r2SCAN+rVV10 run on Mn2Rh2S5 (space group P-4m2) finished: mean atomic volume = 18.0 Å^3/atom
r²SCAN run on Sr6(O2)7 (space group P21/c) finished: mean atomic volume = 15.1 Å^3/atom
r²SCAN run on IrO6Ru2 (space group P21/c, No. 14) finished: mean atomic volume = 10.5 Å^3/atom
r²SCAN run on Ag6Au (space group R-3m, No. 166) finished: mean atomic volume = 17.4 Å^3/atom
r²SCAN run on AlBa2BiSe2Te3 (space group Cmc21, No. 36) finished: mean atomic volume = 34.4 Å^3/atom
HSE06+D3 run on BrCl2In (space group P1, No. 1) finished: mean atomic volume = 29.4 Å^3/atom
r²SCAN run on AgGe2LaMg (space group I-4m2, No. 119) finished: mean atomic volume = 21.5 Å^3/atom
PBEsol run on m-HfO2, P = 2 GPa finished: mean atomic volume = 11.2 Å^3/atom; vs measured: HfO2 (P21/c) at ambient pressure: volume 11.53 Å³/atom (diffraction)
r²SCAN run on Al4Cu3Ru (space group P4/mmm, No. 123) finished: mean atomic volume = 13.0 Å^3/atom
MACE-MPA-0 (machine-learned potential) run on monoclinic Cu2S3Si finished: mean atomic volume = 17.8 Å^3/atom
r²SCAN run on Ge3HfO9Rb2 (space group P63/m, No. 176) finished: mean atomic volume = 15.9 Å^3/atom
r²SCAN run on MnNa2Rh2S6 (space group C2/m, No. 12) finished: mean atomic volume = 19.0 Å^3/atom
r²SCAN run on LaMg9Pd2 (space group I41/amd) finished: mean atomic volume = 21.6 Å^3/atom
r²SCAN run on AgPH2S4 (space group P1) finished: mean atomic volume = 20.5 Å^3/atom
r2SCAN+rVV10 run on BiTa7 (space group P4/nmm, No. 129), spin polarisation off finished: mean atomic volume = 19.5 Å^3/atom
r²SCAN run on Na2O2 (space group P-62m, No. 189) finished: mean atomic volume = 12.3 Å^3/atom; vs measured: volume 12.40 Å³/atom (diffraction)